DFT results

r2SCAN gives Sr5ZnGa4 in P4/mmm an interband ε2 at 0.5 eV of 55, an interband ε2 at 0.75 eV of 32, an interband ε2 at 1 eV of 19, an interband ε2 at 1.25 eV of 18, an interband ε2 at 1.5 eV of 16 and an interband ε2 at 2 eV of 10. r2SCAN predicts that Fe substituting for Cu in NbPd₆Cu in P4/mmm, #123 (site fraction 1/4) has a density of states within about 0.4 eV of the Fermi energy of 0.636 states/eV per atom, a degree of spin polarisation around EF of -5.14 %, a net spin magnetic moment per cell of 4.518 μ_B and a largest local magnetic moment (spin contribution) of 3.663 μ_B. r2SCAN gives the O 1s level in orthorhombic LaTiO₃ in Pnma, #62 (reference: IrO2, in space group 136) an initial-state CLS of -0.10 eV. HSE12s predicts that NaBeP(112̄0) in P6̄m2, #187 (20.1 Å thick) has a conduction band minimum below the vacuum level of 3.2 eV. r2SCAN+D3(BJ)-ATM gives a 2D form of InAlS₃ in C2/m, #12 (2-layer-thick film) an energy of cleavage of 0.2 J m-2. r2SCAN predicts that RbIn(SeO₄)₂ in R3̄, #148 has a phonon free energy at 50 K of 68 meV per atom, a phonon free energy at 100 K of 65 meV per atom, a phonon free energy at 200 K of 52 meV per atom, a phonon free energy at 298 K of 30 meV per atom, a phonon free energy at 600 K of -70 meV per atom and a phonon free energy at 1000 K of -257 meV per atom. r2SCAN predicts that Ta₂RhSi₂ in C2/m, #12 has an average Bader volume per Ta atom of 14.7 Å³, an average Bader volume per Rh atom of 17.5 Å³ and an average Bader volume per Si atom of 13.8 Å³. r2SCAN predicts that Ga₃AlAsBi₃ in Pmm2, #25 (at the lattice parameters of Ga₃AlAsSb₃) has a mean nearest-neighbour (NN) spacing of 2.547 Å and a ⟨dNN⟩ (Bi site, 4-fold coordination) of 2.664 Å. PBEsol gives WRu6Ti5 in Cmmm a lowest ω_opt(Γ) (< 0 if imaginary) of 121.9 1/cm. r2SCAN gives hexagonal CoNiP a bare Drude plasma energy of 2.06 eV, a lowest plasmon excitation energy of 22.85 eV, a solar absorptance of an opaque sample of 46 %, a fraction of daylight transmitted by a 10-nm-thick film of 20 %, a hyperbolic bandwidth of 0.00 eV and a mean imaginary part of the interband dielectric function from 800 to 2500 nm of 33. G0W0 with spin-orbit coupling predicts that Na2MgBr2Cl2 in Pbam has a calculated band gap Eg of 7.1 eV. r2SCAN+U predicts that Ca2NiAtO6 in P21/c has a DOS at the Fermi level (SOC included) of 0.05 per eV per atom. r2SCAN predicts that CuInS2 in R3m has a copper 3d occupation number per atom of 9.7, a centre of gravity of the occupied Cu 3d states with respect to the top of the valence band of -2.27 eV, an indium 5s occupation number per atom of 1.0, a centre of gravity of the occupied In 5s states with respect to the top of the valence band of -6.90 eV, an indium 5p occupation number per atom of 1.6 and a sulfur 3p occupation number per atom of 4.8. r2SCAN+D3(BJ) predicts that K₄H₃F in I4/mmm, #139 (3 GPa) has a static εr of 5. r2SCAN+SOC gives BaIn in Cmcm, #63 (remark: The undoped crystal's own electrons and holes change the coefficient by 10 μV/K or more up to 10²¹ per cm³ at 300 K, up to 10²¹ at 600 K and up to 10²¹ at 900 K, and the second set's often at heavier doping and lower temperature too. Those values, of which some even have their sign reversed, hang on the overlap, and on giving electrons and holes the same relaxation time. r2SCAN can close a real gap. HSE06 gives these bands no gap) an equilibrium electron-hole pair density of the undoped crystal at 300 K of 4.6e+20 per cm³, an equilibrium electron-hole pair density of the undoped crystal at 600 K of 5.4e+20 per cm³ and an equilibrium electron-hole pair density of the undoped crystal at 900 K of 6.7e+20 per cm³. r2SCAN+rVV10 predicts that Mo₂GaC(0001) (P6₃/mmc) on WS₂(0001) (P6₃/mmc) (remark: this method failed a lab check: work of separation) has a work of interfacial separation of 2.46 J m-2. PBEsol gives BaGa₂B₂O₇ in R32, #155 a mean atomic volume of 16 Å3/atom. Experimentally, BaGa2B2O7 (Cmcm) has a volume of 12.36 Å³/atom (diffraction). PBEsol gives a neutral Al self-interstitial in Ag₃Al₅ in P2/m, #10 (periodic cell with 32 atoms) a density of states within about 0.4 eV of the Fermi energy of 0.297 states/eV per atom. r2SCAN predicts that Sn₂ZrPbO₆ in P4mm, #99 (5 GPa) has an average electron effective mass of 0.34 m_0. PET-MAD-S 1.6 (machine-learned potential) gives ZrAgIn in P-62m a mean atomic volume of 20 Å3/atom. r2SCAN predicts that NaH in Pm3̄m, #221 has a calculated minimum direct band gap of 5.16 eV. r2SCAN predicts that Ac2MgRuO6 in Fm-3m has an E above hull of 0.0 meV per atom, an E_coh of 6.07 eV per atom, a density ρ of 8.84 g/cm^3 and a spin-orbit-corrected formation energy per atom of -2.855 eV per atom. r2SCAN+rVV10 predicts that Cs₂RbSr₂Cl₇ in I4/mmm, #139 has a mean atomic volume of 37 Å3/atom. PBEsol+SOC predicts that Ta₂AlC MAX phase has a plasma frequency of 4.8 eV, a vF,rms of 0.57 ×10⁶ m/s, an electronic density of states N(EF) for both spin directions of 0.38 per eV per atom, an electron–phonon mass-enhancement parameter λ of 0.33, an electron–phonon transport coupling constant λtr of 0.34 and an energy below which phonons contribute 50% of the transport coupling constant λtr of 19 meV.